First-principles data

Calculations on rhombohedral Zr2TiN4 (R-3m) with HSE yield a calculated E_gap of 0.69 eV.
Calculations on rhombohedral NiMn(BO3)2 (R-3) with r²SCAN+U yield a crystal density of 4.49 g cm⁻³.
Calculations on cubic NbV2Al (Fm-3m) with GGA-PBEsol yield a largest atomic magnetic moment of 1.34 Bohr magnetons, a magnetization of 0.00 T and an energy by which FM order is favored over the best competing order of -59 meV per magnetic atom.
Calculations on lautite (CuAsS) with HSE yield a mean atomic volume of 19.7 Å³ per atom. Experiment gives CuAsS (Pnma) a volume of 19.37 Å³/atom (diffraction).
With GGA-PBEsol, we obtain for monoclinic PtNi3Ti2Si2 (Pm) (uniaxially strained by +2.4% along [001]) a calculated E_gap of 0.00 eV.
With r²SCAN, of the electrons alone, at long wavelengths, we obtain for trigonal Bi2GeTe4 (P-3m1) a double refraction of 1.874 and a refractive index n of 4.697.
With GGA-PBE, we obtain for orthorhombic SnGe (Pmma) a mean atomic volume of 30.4 Å³ per atom.
Calculations on trigonal manganese(III) bromide (P-31m) with r²SCAN+rVV10 yield a net magnetization of 1.00 μB per atom.